Calculated properties

Ag2Al2SeS3 [#5], (20-1)-oriented surface, top layer S, then Al, from the bulk band edges
functional: HSE06 hybrid DFT
valence band maximum below the vacuum level: 6.84 eV

Ta4Nb5W [#123]
functional: r2SCAN meta-GGA
imaginary dielectric function ε2 (interband only) at 0.5 eV: 34
imaginary dielectric function ε2 (interband only) at 0.75 eV: 13
imaginary dielectric function ε2 (interband only) at 1 eV: 8.7
imaginary dielectric function ε2 (interband only) at 1.25 eV: 8.9
imaginary dielectric function ε2 (interband only) at 1.5 eV: 10
imaginary dielectric function ε2 (interband only) at 2 eV: 14

Ba2AuGe [#11]
functional: r2SCAN meta-GGA
zz component of the Ge electric-field-gradient tensor in its principal axis system: -8.32 ×10²¹ V/m²
electric field gradient asymmetry η at the germanium nucleus: 0.17
absolute value of the nuclear quadrupole coupling constant of germanium: 39.4 MHz
highest-frequency Ge NQR line: 6.55 MHz

KAgMnBr4 [#11]
functional: r2SCAN+U+rVV10
energy separation to the next valence band of the same spin: 0.20 eV

Ca3Ni8ScO16 [#6], (101)-oriented surface
functional: r2SCAN meta-GGA
specific surface energy: 1.47 J m-2

Zn5S2Se3 [#119]
functional: PET-OMat-S (machine-learned potential)
formation enthalpy: -0.75 eV atom⁻¹

MgVO(AsO4) [#19]
functional: r2SCAN meta-GGA
hole mass along the a-axis: 14 mₑ

Ni2ZrSnO6 [#146]
functional: r2SCAN+U and HSE06
C15: -1.6 GPa

C8H6Br2O4 [#14]
functional: r2SCAN + spin-orbit coupling
spin-orbit-induced spin splitting in the valence band: 0.00 meV
spin-splitting coefficient αVB: 0.00 eV Å
energy separation of the spin-split conduction bands: 0.00 meV
spin-splitting parameter α of the conduction band: 0.00 eV Å

C12H4O2S5 [#2]
functional: r2SCAN+rVV10
electron band mass: 2.80 mₑ

AgCuV2O6 [C2/c]
functional: r2SCAN shifted to the HSE06 gap
long-wavelength refractive index: 2.48
high-frequency relative permittivity: 6.13
589 nm refractive index: 3.15
long-wavelength birefringence: 0.414
birefringence at 589 nm: 0.913
lowest photon energy with direct absorption coefficient α_dir ≥ 1 μm⁻¹: 2.05 eV

ZrNiRuGa [#216]
functional: r2SCAN meta-GGA
formation enthalpy: -0.52 eV atom⁻¹

Li2LaIrH8 [#147]
functional: r2SCAN meta-GGA
convex hull distance ΔE_hull: 7 meV atom⁻¹
atomization energy per atom: 3.32 eV atom⁻¹
density: 5.21 g/cm^3
ΔEf with SOC: -0.576 eV atom⁻¹

AlB4N5 [#44]
functional: OFR2
remark: doubtful
electron band mass: 0.40 mₑ

LiYCdBr6 [#163]
functional: r2SCAN+rVV10
formation enthalpy: -1.66 eV atom⁻¹

C8H7BrO [#9]
functional: r2SCAN+rVV10
mean atoms-in-molecules (AIM) basin volume for C: 10.0 Å³
mean atoms-in-molecules (AIM) basin volume for H: 6.3 Å³
mean atoms-in-molecules (AIM) basin volume for O: 18.4 Å³
mean atoms-in-molecules (AIM) basin volume for Br: 36.9 Å³

Sc2CuSi [#11]
functional: r2SCAN meta-GGA
remark: metallic, and in good metals electrons carry most of the heat
K/G: 1.72
longitudinal sound velocity: 6.40 km s⁻¹
transverse speed of sound: 3.66 km s⁻¹
average sound speed v_avg: 4.07 km s⁻¹
Debye temp.: 461 K
κL,min: 1.1 W/mK

SrTe (strontium telluride) [#221], cell parameters taken from BaTe
functional: evGW@r2SCAN
calculated smallest direct gap: 2.011 eV
measured: unstrained SrTe (Fm-3m): smallest direct gap = 3.6 eV (optical spectroscopy)

La2MgGa7 [#115]
functional: r2SCAN meta-GGA
total e–ph coupling constant: 0.74
percentage of the electron-phonon coupling constant λ from the three lowest branches: 20 %
superconducting transition temperature: 3.8 K
anisotropic superconducting transition temperature: 4.0 K
Tc (McMillan): 4.1 K
critical temperature Tc estimated with the Allen–Dynes equation: 4.2 K

BaRh2Zn [Pmmn]
functional: r2SCAN meta-GGA
plasma frequency ωp: 2.28 eV
root-mean-square Fermi velocity: 2.33 ×10⁵ m/s
electrical resistivity times electron MFP: 29.2 ×10⁻¹⁶ Ω m²
minimum plasma energy ħω_p: 1.34 eV
plasma frequency along the direction where it is highest: 2.75 eV
ρλ product along the best axis: 19.9 ×10⁻¹⁶ Ω m²

Rb4AsCl [I41/amd]
functional: r2SCAN+rVV10 shifted to the HSE06 gap
long-wavelength refractive index: 2.36
high-frequency relative permittivity: 5.55
589 nm refractive index: 2.33
long-wavelength birefringence: 0.061
birefringence at 589 nm: 0.407
lowest photon energy with direct absorption coefficient α_dir ≥ 1 μm⁻¹: 0.74 eV

Sr2FeAuO6 [C2/m]
functional: r2SCAN+U
hole effective mass along [010]: 1.9 mₑ
hole effective mass perpendicular to the ab plane: 2.1 mₑ
hole mass along the a-axis: 3.0 mₑ

Ca2V2O7(O2) [#15]
functional: HSE06 hybrid DFT
high-frequency relative permittivity: 2.95
refractive index: 1.72
double refraction: 0.132
below-bandgap Fresnel reflectance: 0.070
electronic polarizability: 18.4 Å³ per formula unit

Cu2InGaSe4 [I-4]
functional: HSE06 + spin-orbit coupling
intrinsic σ/τ at 600 K: 0.00019 ×10¹⁸ per Ω m s
intrinsic σ/τ at 900 K: 0.010 ×10¹⁸ per Ω m s

LiYSiO4 [#14], electron transport
functional: r2SCAN + spin-orbit coupling
thermopower S with 1e+18 carriers/cm³ at 600 K: -523 μV/K
thermopower S with 1e+19 carriers/cm³ at 600 K: -327 μV/K
thermopower S with 1e+20 carriers/cm³ at 600 K: -147 μV/K

Ba2HfS2Se2 [#139], +2.4% equibiaxial strain in (001), other strain components zero
functional: HSE06 hybrid DFT
lowest ω_opt(Γ) (< 0 if imaginary): 48.69 cm^-1

TiRuCN [P-3m1]
functional: PET-MAD-S 1.6 (machine-learned potential)
lowest ω_opt(Γ) (< 0 if imaginary): -165.0 cm^-1

A15 Nb3Os [#223]
functional: r2SCAN meta-GGA
net magnetic moment μ: 0.00 μB per atom

MgW6O12 [#146]
functional: DFT (PBEsol)
formation enthalpy: -2.06 eV atom⁻¹

ZnMnS2 [#156], T = 300 K
functional: r2SCAN meta-GGA
frequency at 50% cumulative lattice thermal conductivity: 52 cm^-1
frequency at 90% cumulative lattice thermal conductivity: 99 cm^-1

CaAs [#189], calcium vacancy, 3g position, fractional coordinates 0.65, 0, 0.5, growth environment where the defect forms most readily
functional: r2SCAN+rVV10 with HSE06 band edges
remark: further charges may be stable
defect formation enthalpy with the Fermi energy at midgap: 1.62 eV

HfFePtAl [F-43m]
functional: r2SCAN meta-GGA
C_abs/V of a small sphere in water (400–700 nm): 12 μm²/μm³
C_abs/V of a small sphere in water (700–1350 nm): 7.0 μm²/μm³